Crystal & Space group & System & Theory & Cell volume per atom [Å³/atom] & lab value \\
\hline
Na₂WSe₃S & #62 & no spin & DFT (r2SCAN) & 29.1 & - \\
La₂ReOs₂B₅ & #5 & - & DFT (r2SCAN) & 14.7 & - \\
KSnFI2 & P21/m & - & optB88-vdW & 32.2 & - \\
BaCuP & #194 & - & optB88-vdW & 23.8 & - \\
Rb₄BiF & #63 & - & r²SCAN+rVV10 & 38.0 & - \\
Ba₃Sr₃Cu₆Mn₄O₈S₆ & #1 & - & r²SCAN+U & 16.5 & - \\
La₁₂Pb₃Al & #123 & - & DFT-PBEsol & 30.6 & - \\
Ag4Se2F & Cmcm & - & DFT (r2SCAN) & 19.1 & - \\
InB₄P₃As₂ & #160 & at 6 GPa & DFT (LDA) & 13.6 & - \\
Rh₁₇S₁₅ & #221 & - & DFT (r2SCAN) & 15.4 & - \\
Rh₃CuAl₂ & #164 & - & DFT (r2SCAN) & 13.0 & - \\
GeSi₃ & #59 & - & DFT-PBEsol & 20.6 & - \\
CsKPt₃Se₄ & #42 & - & hybrid DFT (HSE06) & 30.1 & - \\
MgHgPb₂As₄ & #82 & - & hybrid DFT (HSE06) & 29.5 & - \\
LaPtSn & #187 & -1.2% biaxial strain in the (11-20) plane & r²SCAN+rVV10 & 24.5 & unstrained LaPtSn (Pnma): volume 23.63 Å³/atom (diffraction) \\
TaNb₃As₂P₂ & #8 & - & PET-MAD-S 1.6 (machine-learned potential) & 16.7 & - \\